Simulation summary

NaSbS2 (space group C2/m) by PBEsol → theoretical band gap 0.23 eV; vs expt.: NaSbS2 (C2/c): optical gap = 1.73 eV (at room temperature, by diffuse reflectance, on a powder)
Zr3WN6 (space group Cmc21) by Boltzmann equation in r2SCAN → share of the lattice thermal conductivity that is tunnelling between modes at 300 K by the Boltzmann equation in r2SCAN 6.40 %, ratio of the best direction's lattice thermal conductivity to the worst's at 300 K by the Boltzmann equation in r2SCAN 1.67, lattice thermal conductivity in its worst direction at 300 K by the Boltzmann equation in r2SCAN 4.64 W/(m K), mean width of the phonons, as a share of their frequency, at 300 K by the Boltzmann equation in r2SCAN 1.68 %, mean lattice thermal conductivity at 300 K by the Boltzmann equation in r2SCAN 6.47 W/(m K), mean lattice thermal conductivity in r2SCAN at 300 K in grains of 20 nm 2.61 W/(m K)
cuprite cuprous oxide, H interstitial paired with O-site N by HSE06 (remark: shallow levels aren't counted) → only stable charge 0 e
LaMnPoO6 (space group C2/c) by HSE06 → sizes of the largest moments within atomic spheres (Mn) 3.33 μB
LaY3Bi4 (space group Cmmm) by r2SCAN+rVV10 → wavelength (dip in reflectance) 490 nm, reflectance (dip in reflectance) 40 %
MoAu4 (space group I4/m) by vdW-DF2 → density of states within about 0.2 eV of the Fermi level 1.269 states/eV per atom
AlB2As2Sb (space group P3m1) by PBEsol → highest zone-centre vibration of the computed cell 623.7 cm⁻¹
Hf6Os7Al16 (space group Fm-3m) by r²SCAN → shear modulus 76.5 GPa, Young's modulus 200 GPa, Poisson ratio 0.31, density 10.2 g/cm³, hydrostatic bulk modulus 176 GPa, universal anisotropy index 1.4